* scheelite-type YAsO4 in I41/a: first-order quasi-harmonic phonons in HSE06 (with r2SCAN's k-mesh correction) orientationally averaged CLTE at T = 300 K calculated with HSE06 7.1 ×10⁻⁶ K⁻¹, average linear CTE (300–1000 K, HSE06) 8.4 ×10⁻⁶ K⁻¹, average Grüneisen parameter at 300 K (HSE06) 1.25, thermal pressure coefficient γV at 300 K calculated with HSE06 3.20 MPa/K, Reuss bulk modulus BR at 300 K (HSE06) 147.0 GPa, constant-pressure heat capacity Cp at 300 K (HSE06) 108.6 J/(mol K); vs measured: bulk modulus = 149 GPa (powder, 295 K, synchrotron XRD in a diamond-anvil cell); YAsO4 (I41/amd): heat capacity = 120.75 J/(mol K) (single crystal, 298.15 K)
* Co2MgCsBr8 in P-1, #2: r2SCAN+U+rVV10 hull distance 97 meV per atom, density of states at the Fermi level 0.73 per eV per atom, band-structure Sommerfeld coefficient γ_band 20.6 mJ/(mol K²), volumetric mass density 4.27 g cm⁻³
* CaFeTiP3O12 in R3c, #161: r2SCAN+U isochoric heat capacity CV at T = 50 K 43 J/(mol K), isochoric heat capacity CV at T = 100 K 119 J/(mol K), isochoric heat capacity CV at T = 200 K 229 J/(mol K), isochoric heat capacity CV at T = 298 K 295 J/(mol K), isochoric heat capacity CV at T = 600 K 389 J/(mol K), isochoric heat capacity CV at T = 1000 K 425 J/(mol K)
* WNa4Se4S in P2_1/c, #14: PET-MAD, harmonic, at constant volume, on a structure that the potential relaxed and DFT didn't harmonic vibrational heat capacity at T = 298 K using a machine-learning force field (MLFF) 237 J/(mol K)
* ordered InTe0.5S2.5 in P1, #1: r2SCAN+rVV10 S_vib(50 K) 25.6 J/(mol K), S_vib(100 K) 56.8 J/(mol K), S_vib(200 K) 106.8 J/(mol K), S_vib(298 K) 141.6 J/(mol K), S_vib(600 K) 208.0 J/(mol K), S_vib(1000 K) 258.4 J/(mol K)
* CoMnBaP2, slab model of the (100) surface, t ≈ 8 Å, outermost Mn atoms replaced with Ni: PBEsol+DMFT Sommerfeld coefficient γ 13.555 mJ/(mol K²)
* PBr7 in Pnma: r2SCAN+rVV10 S_vib(50 K) 89.6 J/(mol K), S_vib(100 K) 179.2 J/(mol K), S_vib(200 K) 292.8 J/(mol K), S_vib(298 K) 365.6 J/(mol K), S_vib(600 K) 500.0 J/(mol K), S_vib(1000 K) 600.8 J/(mol K)
* FeMn3Y2Ge4 in P-4m2, #115: r2SCAN meta-GGA hull distance 2 meV per atom, E_coh per atom 4.37 eV atom⁻¹, density of states at the Fermi level 0.48 per eV per atom, band-structure Sommerfeld coefficient γ_band 11.2 mJ/(mol K²), volumetric mass density 6.48 g cm⁻³
* D022 VPd3 in I4/mmm, +3% shear strain between [100] and [001]: PBEsol+DMFT Sommerfeld coefficient γ 15.764 mJ/(mol K²)
* SrNi2Ge2 in I4/mmm: r2SCAN meta-GGA S_vib(50 K) 25.0 J/(mol K), S_vib(100 K) 68.5 J/(mol K), S_vib(200 K) 137.5 J/(mol K), S_vib(298 K) 183.0 J/(mol K), S_vib(600 K) 268.0 J/(mol K), S_vib(1000 K) 331.0 J/(mol K)
* K2RbBr3 in P-3m1, #164: r2SCAN+rVV10 isochoric heat capacity CV at T = 50 K 90.0 J/(mol K), isochoric heat capacity CV at T = 100 K 129.6 J/(mol K), isochoric heat capacity CV at T = 200 K 144.0 J/(mol K), isochoric heat capacity CV at T = 298 K 147.0 J/(mol K), isochoric heat capacity CV at T = 600 K 148.8 J/(mol K), isochoric heat capacity CV at T = 1000 K 149.4 J/(mol K)
* Nb3Mn2Co7 in R-3m: r2SCAN meta-GGA hull distance 162 meV per atom, E_coh per atom 4.91 eV atom⁻¹, density of states at the Fermi level 0.84 per eV per atom, band-structure Sommerfeld coefficient γ_band 23.9 mJ/(mol K²), volumetric mass density 8.51 g cm⁻³
* Al4Fe in I4/m, #87: PBEsol+DMFT Sommerfeld coefficient γ 7.495 mJ/(mol K²)
* Zr2AuC in P63/mmc: r2SCAN, harmonic band-edge frequency ratio f_upper/f_lower of the first phononic bandgap calculated with r2SCAN (1 if no gap exists) 1.88, ZPVE (r²SCAN) 43.2 meV per atom, DFT (r2SCAN) vibrational entropy at T = 298 K 124.0 J/(mol K)
* GaNi3La in Imma, #74: r2SCAN meta-GGA hull distance 64 meV per atom, E_coh per atom 4.53 eV atom⁻¹, density of states at the Fermi level 0.53 per eV per atom, band-structure Sommerfeld coefficient γ_band 6.30 mJ/(mol K²), volumetric mass density 7.60 g cm⁻³
* Ti4O5 in I4/m, #87: PBEsol+DMFT Sommerfeld coefficient γ 12.177 mJ/(mol K²)